First-principles data

ordered Cd$_{0.5}$Hg$_{0.5}$Te (space group R3m) by GGA-PBEsol => lowest optical phonon at the zone centre (negative if imaginary) 23.35 cm⁻¹, mean Grüneisen parameter at 300 K 0.598, heat capacity at constant pressure at 300 K 48.98 J/(mol K), entropy at 298.15 K 100.06 J/(mol K)
Ni$_2$LuB$_2$C (space group I4/mmm) by PET-OMAD-S (machine-learned potential) => lowest optical phonon at the zone centre (negative if imaginary) 109.2 cm⁻¹, mean linear thermal expansion coefficient at 300 K 7.823 10⁻⁶/K, mean Grüneisen parameter at 300 K 1.464, heat capacity at constant pressure at 300 K 115.44 J/(mol K), entropy at 298.15 K 125.52 J/(mol K)
anatase HfO2 (space group I41/amd) by PET-OMAD-S (machine-learned potential) => lowest optical phonon at the zone centre (negative if imaginary) 108.2 cm⁻¹, mean linear thermal expansion coefficient at 300 K 2.713 10⁻⁶/K, mean Grüneisen parameter at 300 K 0.653, heat capacity at constant pressure at 300 K 58.08 J/(mol K), entropy at 298.15 K 63.39 J/(mol K) [lab value: HfO2 (monoclinic, P21/c): standard entropy = 59.4 J/(mol K) (298 K); HfO2 (phase not stated): linear thermal expansion coefficient = 6.5 10⁻⁶/K (technical insulator ceramic), heat capacity = 59.9 J/(mol K) (296.34 K)]
AlPdLi$_2$ (space group F$\bar{4}$3m) by PET-OMAD-S (machine-learned potential) => lowest optical phonon at the zone centre (negative if imaginary) 204.7 cm⁻¹, mean linear thermal expansion coefficient at 300 K 17.96 10⁻⁶/K, mean Grüneisen parameter at 300 K 1.468, heat capacity at constant pressure at 300 K 87.80 J/(mol K), entropy at 298.15 K 99.64 J/(mol K)
AlB2-type NbB2 (space group P6/mmm) by GGA-PBEsol => lowest optical phonon at the zone centre (negative if imaginary) 433.4 cm⁻¹, mean linear thermal expansion coefficient at 300 K 5.589 10⁻⁶/K, thermal expansion coefficient across the c axis at 300 K 3.205 10⁻⁶/K, thermal expansion coefficient along the c axis at 300 K 10.36 10⁻⁶/K, mean Grüneisen parameter at 300 K 1.697, heat capacity at constant pressure at 300 K 49.53 J/(mol K) [lab value: linear thermal expansion coefficient = 8 10⁻⁶/K, linear thermal expansion coefficient = 5.51 10⁻⁶/K (polycrystal, in the basal plane, 298 to 1023 K, high-temperature X-ray diffraction), linear thermal expansion coefficient = 8.5 10⁻⁶/K (powder, along c, 300 K, high-temperature X-ray diffraction), heat capacity = 11.445 cal/(mol K) (298 K)]
GaIn$_2$P$_3$ (space group I$\bar{4}$m2) by GGA-PBEsol => lowest optical phonon at the zone centre (negative if imaginary) 61.57 cm⁻¹, mean linear thermal expansion coefficient at 300 K 4.735 10⁻⁶/K, mean Grüneisen parameter at 300 K 0.642, heat capacity at constant pressure at 300 K 134.76 J/(mol K), entropy at 298.15 K 182.70 J/(mol K)
ordered AlP$_{0.5}$As$_{0.5}$ (space group R3m) by GGA-PBEsol => lowest optical phonon at the zone centre (negative if imaginary) 85.34 cm⁻¹, mean linear thermal expansion coefficient at 300 K 3.709 10⁻⁶/K, mean Grüneisen parameter at 300 K 0.537, heat capacity at constant pressure at 300 K 42.88 J/(mol K), entropy at 298.15 K 48.30 J/(mol K)
ordered Ga$_{0.5}$In$_{0.5}$As (space group R$\bar{3}$m) by GGA-PBEsol => lowest optical phonon at the zone centre (negative if imaginary) 77.06 cm⁻¹, mean linear thermal expansion coefficient at 300 K 19.45 10⁻⁶/K, mean Grüneisen parameter at 300 K 2.238, heat capacity at constant pressure at 300 K 51.36 J/(mol K), entropy at 298.15 K 87.14 J/(mol K)
SnSi$_2$ (space group P3m1) by GGA-PBEsol => lowest optical phonon at the zone centre (negative if imaginary) 47.82 cm⁻¹, mean linear thermal expansion coefficient at 300 K 3.474 10⁻⁶/K, thermal expansion coefficient across the c axis at 300 K 3.483 10⁻⁶/K, thermal expansion coefficient along the c axis at 300 K 3.456 10⁻⁶/K, mean Grüneisen parameter at 300 K 0.489, heat capacity at constant pressure at 300 K 65.31 J/(mol K)
Al$_2$RuLi (space group Fm$\bar{3}$m) by PET-OMAD-S (machine-learned potential) => lowest optical phonon at the zone centre (negative if imaginary) 226.0 cm⁻¹, mean linear thermal expansion coefficient at 300 K 11.84 10⁻⁶/K, mean Grüneisen parameter at 300 K 1.565, heat capacity at constant pressure at 300 K 87.04 J/(mol K), entropy at 298.15 K 94.76 J/(mol K)
tetragonal PdO by PET-OMAD-S (machine-learned potential) => lowest optical phonon at the zone centre (negative if imaginary) 157.3 cm⁻¹, mean linear thermal expansion coefficient at 300 K 5.683 10⁻⁶/K, thermal expansion coefficient across the c axis at 300 K 5.342 10⁻⁶/K, thermal expansion coefficient along the c axis at 300 K 6.365 10⁻⁶/K, mean Grüneisen parameter at 300 K 1.014, heat capacity at constant pressure at 300 K 38.92 J/(mol K) [lab value: linear thermal expansion coefficient = 6.7 10⁻⁶/K (tetragonal, along a, 293 to 1023 K), linear thermal expansion coefficient = 7.7 10⁻⁶/K (tetragonal, along c, 293 to 1023 K), heat capacity = 31.4 J/(mol K) (298 K)]
calcite-type ScBO3 (space group R-3c) by PET-OMAD-S (machine-learned potential) => lowest optical phonon at the zone centre (negative if imaginary) 185.6 cm⁻¹, mean linear thermal expansion coefficient at 300 K 5.963 10⁻⁶/K, mean Grüneisen parameter at 300 K 1.072, heat capacity at constant pressure at 300 K 80.70 J/(mol K), entropy at 298.15 K 70.65 J/(mol K) [lab value: linear thermal expansion coefficient = 1.24 10⁻⁶/K (calcite type, in the basal plane, 298 K)]